First-principles data

[r2SCAN meta-GGA] tetragonal LiInSn2 (P4/mmm, #123): bulk modulus B0 = 45 GPa
[r2SCAN meta-GGA] monoclinic InSn(BF4)F2 (C2, #5) (remark: signs depend on the cell's orientation): SHG coefficient d22 = -3.66 pm/V, SHG coefficient d16 = -0.75 pm/V, SHG coefficient d14 = -0.67 pm/V, SHG coefficient d23 = -0.40 pm/V
[r2SCAN+rVV10, at 300 K with vibrations] tetragonal CuIn2PS2 (I-4m2, #119): r2SCAN volume at 300 K including vibrational effects = 22.62 A^3/atom
[r2SCAN shifted to the HSE06 gap] tetragonal Nb2Ir2InSb (I-42d, #122): long-wavelength refractive index = 4.27, ion-clamped dielectric constant = 18.2, index of refraction at 589 nm = 5.85, Δn (long-wavelength limit) = 0.023, birefringence at 589 nm = 0.257, direct absorption edge (α = 1 μm⁻¹) = 1.40 eV
[r2SCAN meta-GGA] Cu2Ag (Fd-3m) (remark: doubtful: the average over energy may be far from the value at the Fermi level itself, and can even change the other way): average DOS within approximately ±0.2 eV of the Fermi level = 0.305 states/eV per atom
[HSE06 hybrid DFT] BaHfSe3 (R-3c): calculated E_gap = 1.5 eV
[r2SCAN+rVV10] tetragonal NaOsCl6 (P4_2/m, #84): hull distance = 0.0 meV/atom, cohesive energy = 3.26 eV per atom, mass per unit volume = 3.56 g/cm³, formation energy E_f calculated with spin–orbit coupling (SOC) = -1.063 eV per atom
[r2SCAN meta-GGA] trigonal MgLa3Al2 (P-3m1, #164), V(La)^× (next to 4 Al and 4 Mg), 48-atom cell: mean radial displacement of the defect's first coordination shell (positive outward) = -0.559 Å, maximum displacement of a host atom from its unrelaxed position = 3.288 Å
[rev-vdW-DF2] TaNiTe5 (Cmcm) (remark: doubtful: it includes the strain energy of another functional's geometry): formation energy per atom = -0.3 eV per atom
[an estimate of Ce³⁺'s light (PBEsol ΔSCF and a learned potential's force constants, scaled to measurement)] tetragonal Cs2CaH2Cl2 (I4/mmm, #139): estimated photon energy of 5d → 4f emission from trivalent cerium = 2.35 eV
[r2SCAN meta-GGA] Co2NiCu2 (R-3m): average DOS within approximately ±0.2 eV of the Fermi level = 0.751 states/eV per atom, spin polarisation near the Fermi level = -62.63 %, largest atomic spin magnetic moment = 1.922 μB
[r2SCAN meta-GGA] rhombohedral Sr2NCl (R-3m, #166) (remark: without LO-TO splitting): highest phonon wavenumber at q = 0 (without LO–TO splitting) = 393 cm⁻¹